Simulation summary

- rhombohedral scandium indium sulfide Sc2InS in R3m, #160: r2SCAN number of 3d electrons per scandium atom in filled states 1.9, occupied Sc 3d band centre relative to E_F -2.25 eV, number of 5s electrons per indium atom in filled states 1.3, occupied In 5s band centre relative to E_F -5.14 eV, number of 5p electrons per indium atom in filled states 2.3, occupied In 5p band centre relative to E_F -1.92 eV
- orthorhombic calcium titanium nitride CaTiN2 in Pmmn, #59: r2SCAN bulk elastic modulus 131 GPa
- Ca8Cr3N8 in C2/m: r2SCAN log-log slope of magnetic moment versus volume 1.12, bulk modulus B 79.7 GPa
- (Nb2O5)0.307(TiO2)0.444(TeO2)0.248 glass: r²SCAN with HSE06's shift (remark: a learned potential made the glass) calculated Tauc band gap 3.941 eV, refractive index at 633 nm 2.250
- orthorhombic lanthanum scandium germanide La3ScGe2 in Immm, #71: r2SCAN reflectance at 450 nm 44 %, reflectance at 550 nm 46 %, reflectance at 633 nm 51 %, reflectance at 650 nm 51 %
- tetragonal scandium ruthenium iridium boride ScRuIr2B in P4/mmm, #123: r2SCAN DOS at E_F with SOC 0.28 per eV per atom, E_coh with spin-orbit coupling 6.46 eV atom⁻¹
- Rb6Au2IBr3 in C2: DD-r²SCANH calculated min. direct gap 5.281 eV
- kagome-staircase Ni3V2O8: BEEF-vdW μ_spin(Ni) 1.52 μ_B [measured: ordered moment = 2.4 μB (single crystal, for Ni, 0.1 K, single-crystal neutron diffraction)]
- orthorhombic CsK2NaGe2Si2 in Pnma, #62: r²SCANh calculated energy gap 2.13 eV
- Zn3(BO3)2 in P-1: r2SCAN formation energy from the elements -2.08 eV atom⁻¹
- tetragonal chromium titanium iridium oxide CrTiIrO6 in P42nm, #102: r²SCAN+U number of 3d electrons per chromium atom in filled states 4.0, centre of gravity of the occupied Cr 3d states with respect to the top of the valence band -2.67 eV, number of 3d electrons per titanium atom in filled states 1.8, centre of gravity of the occupied Ti 3d states with respect to the top of the valence band -4.35 eV, number of 5d electrons per iridium atom in filled states 6.4, centre of gravity of the occupied Ir 5d states with respect to the top of the valence band -3.96 eV
- tetragonal zirconium copper silicide ZrCuSi in P4/nmm, #129: r2SCAN Drude plasma frequency 4.72 eV, rms band velocity at the Fermi level 6.12 ×10⁵ m/s, resistivity–mean free path product (ρλ) 13.8 ×10⁻¹⁶ Ω m², minimum unscreened plasma frequency 4.51 eV, highest plasma frequency ω_p in any direction 4.81 eV, ρλ product along the best axis 13.7 ×10⁻¹⁶ Ω m²